{"compound": "LaCoSn5", "space_group": "P4/mmm", "method": "DFT-r2SCAN", "electrons per atom (filled shells, Sn 5s)": 1.5, "band centre from the Fermi level (filled shells, Sn 5s) [eV]": -7.38, "electrons per atom (filled shells, Sn 5p)": 2.5, "band centre from the Fermi level (filled shells, Sn 5p) [eV]": -3.33}
{"compound": "sillenite TiBi12O20", "experiment": "C11 = 125 GPa (295 K), C12 = 26 GPa (295 K, piezoelectric resonance), C44 = 24 GPa (295 K)", "method": "DFT-r2SCAN", "elastic constant (C11) [GPa]": 128, "elastic constant (C12) [GPa]": 28.9, "elastic constant (C44) [GPa]": 23.7}